First-principles data

At the r²SCAN+rVV10 level, Sr2CuAgSb2 (space group P-6m2) shows a 5p orbital population per Sb atom (occupied states) of 4.6 and an occupied Sb 5p band center relative to the valence band maximum of -2.89 eV. At the r2SCAN level, BaHg(SeO3)2 (space group R-3) shows an electron effective mass m_n* (density of states) of 1.4 m_e, a conduction band effective density of states N_c at room temperature of 4.2e+19 cm⁻³, a spacing of the two lowest CBs of 2.08 eV, a m_h* of 2.7 m_e, a hole DOS effective mass of 3.5 m_e and a N_v at room temperature of 1.6e+20 cm⁻³. According to r²SCAN+U, Ba2YUO6 (space group I4/m) (remark: One compound that might be among its lowest competing phases, Ba17U11O42 (from the Materials Project, space group P-1, with 70 atoms in its primitive cell), went uncalculated, so the energy above the hull may be too low) has a formation energy relative to the convex hull of 0.0 meV atom⁻¹. According to r2SCAN, the (101) surface of ZrNiGe (space group Pnma) (outermost layer Ge, subsurface Zr) has a work function φ of 3.51 eV. According to r2SCAN, Fe4Ni15Zn (space group P4/mmm) has an EFG V_zz (Zn) of 0.30 ×10²¹ V/m², a (V_xx − V_yy)/V_zz at the Zn site of 0.00, a Zn quadrupolar coupling constant C_Q (absolute value) of 0.896 MHz and a highest nuclear quadrupole resonance frequency of zinc of 0.269 MHz. According to HSE06+SOC, ThOS (space group P4/nmm) has an intrinsic electrical conductivity in the a direction divided by the relaxation time at 900 K of 3.9e-05 ×10¹⁸ per Ω m s and an intrinsic σ/τ along c at 900 K of 2e-05 ×10¹⁸ per Ω m s. At the HSEsol level, Hf2N (space group P-3m1) shows a lowest optical phonon frequency at Γ (imaginary shown as negative) of 121.0 1/cm. According to HSE06+SOC, holes in LuHCl (space group R-3m) has a maximum PF/τ at room temperature of 0.29 ×10¹⁰ W/(m K² s), a maximum PF/τ at 600 K of 0.82 ×10¹⁰ W/(m K² s) and a maximum PF/τ at 900 K of 1.4 ×10¹⁰ W/(m K² s).